Crystal; Space group; System; Functional; Remark; Result; experimental value
orthorhombic FeS2; -; -; DFT-PBEsol; -; "lattice constant a 4.370 Å; lattice parameter b 5.338 Å; unit-cell edge length c 3.347 Å; D_calc 5.103 g/cm^3; mean nearest-neighbour (NN) spacing 2.195 Å; mean interatomic distance between sulfur and its 4 nearest neighbouring atoms 2.216 Å"; a = 4.447, b = 5.429, c = 3.385 Å (marcasite, single crystal, 160 K, Pnnm setting, single-crystal X-ray diffraction, on the paper's own axes), density = 4.887 g/cm³ (marcasite, specific gravity)
orthorhombic Cs3NaTe2; Cmcm, #63; temperature: 300; self-consistent phonons (a learned potential corrected by PBEsol, on DFT's structure as the potential relaxed it when warm); -; "static frequency of the softest superlattice mode at room temperature from SCPH using an interatomic potential corrected to PBEsol 11 cm-1; static-limit frequency of the softest cell-doubling zone-boundary mode at room temperature from SCPH with a PBEsol-corrected interatomic potential 11 cm-1; lowest static ω_opt(Γ) (SCPH, 300 K, PBEsol-corrected potential) 26 cm-1; SCPH anharmonicity parameter σ at room temperature with a PBEsol-corrected interatomic potential 0.35; atomic volume at room temperature from SCPH with a PBEsol-corrected machine-learning potential 49.55 Å³/atom; SCPH phonon free energy at room temperature using a machine-learned potential corrected to PBEsol -98.2 meV atom⁻¹"; -
CsRbCr2Cl6; P21; -; DFT-r2SCAN; -; "D_calc 3.16 g/cm^3; decomposition energy (negative if stable) 22 meV atom⁻¹; crystal binding energy relative to isolated atoms 3.40 eV/atom"; -
monoclinic Li3Co2Fe2O8; C2/m, #12; -; r²SCAN+U; -; "largest atomic magnetic moment 1.86 Bohr magnetons; saturation magnetisation μ_0M_s 0.27 T; energy by which FM order is favored over the best competing order 1 meV per magnetic atom"; -
orthorhombic MgTi3N4; Cmmm, #65; -; DFT-r2SCAN; -; E_form -1.77 eV/atom; -
tetragonal MgIn; P4/mmm, #123; -; DFT-r2SCAN; -; average volume per atom 22.6 Å³/atom; volume = 23.03 Å³/atom (diffraction)
ice XIc (H2O); -; -; a switching path (energies and Berry phases in r²SCAN+rVV10); -; intrinsic coercive field 60.6 MV/cm; -
tetragonal LaRuCuP2; P4/nmm, #129; nonmagnetic calculation; DFT-r2SCAN; -; average volume per atom 17.5 Å³/atom; -
6H-ZnS; -; (10-10)-oriented surface, film 10.8 angstroms in thickness; DFT-PBEsol; -; calculated Eg 1.09 eV; bulk ZnS (6H, P63mc): band gap = 3.84 eV
hexagonal Li3Y3FeSb2; P-62m, #189; -; DFT-PBE; -; calculated Eg 0.00 eV; -
wurtzite CdTe; -; -; DFT-PBEsol; without LO-TO splitting; highest optical phonon frequency at Γ 145 cm-1; CdTe (F-43m): highest zone-centre phonon = 141 cm⁻¹ (Raman scattering)
CsBiHgSe3; Cmcm; -; DFT-HSE06; -; calculated min. direct gap 1.87 eV; -